Simulation summary

At the r2SCAN+U level, CrPaSiO6 (P-31c) shows a principal EFG component Vzz at the Cr site of 0.66 ×10²¹ V/m², an EFG asymmetry parameter η at the Cr site of 0.00, a magnitude of the Cr quadrupole coupling constant of 2.39 MHz, a highest-frequency Cr NQR line of 1.20 MHz, a principal EFG component Vzz at the Si site of 0.011 ×10²¹ V/m² and an EFG asymmetry parameter η at the Si site of 0.00. At the OFR2 level, CaLa2RhO6 (R-3, rhombohedral) shows a magnetization M of 0.10 Bohr magnetons per atom. When ScNbO4 (P2/c) is measured, the band gap is 4.8 eV (monoclinic wolframite-type, powder, UV-vis diffuse reflectance). At the r2SCAN level, monoclinic wolframite scandium niobate shows an electronic band gap at the r2SCAN level without SOC of 3.99 eV. At the r2SCAN level, a (01-11) slab of Yb2O2Se (ytterbium oxyselenide) (P-3m1, trigonal) (top layer O, then Yb) shows a work function Φ of 5.38 eV. According to r2SCAN, Ba3MgRu2O9 (P-3m1) has a mean combined spin moment of each Ru atom and the polarization it induces of 2.68 μ_B. At the PBEsol, with the gap widened to HSE06's level, ZB indium phosphide shows an ion-clamped dielectric constant (Eg increased to the HSE06 value) of 9.2 and a static dielectric constant ε0 with a scissor correction to the HSE06 gap of 11.9. According to r2SCAN, a (111) slab of Ca6Ag2Hg (Immm, orthorhombic) has a specific surface energy of 0.60 J/m2. According to HSE06, Sr2InIrO6 (Fm-3m) has a calculated energy gap of 1.14 eV. At the r2SCAN level, Y3P2 (Pnma, orthorhombic) shows a mean atomic volume of 23.5 A^3/atom. According to r2SCAN+rVV10 with HSE06 band edges, P vacancy in BaCaMgSbP (Cmc21) has a number of unpaired electrons (q = +2) of 1, a number of unpaired electrons (q = +1) of 0.00 and a number of unpaired electrons (q = 0) of 1. At the r2SCAN+SOC level, Ca3AsN (Pnma, orthorhombic) shows an intrinsic Seebeck coefficient along the a axis at 900 K of -55 uV/K, a Sb (undoped, 900 K) of -181 uV/K, a c-axis Seebeck coefficient αc (undoped, T = 600 K) of -60 uV/K and a c-axis Seebeck coefficient αc (undoped, T = 900 K) of -72 uV/K. According to r2SCAN with HSE06 band edges, a Na-site vacancy (V_Na) in β-sodium borohydride (P4_2/nmc, tetragonal) (in equilibrium with the host's decomposition products) (remark: further charges may be stable) has a formation energy for EF in the middle of the band gap of 2.37 eV.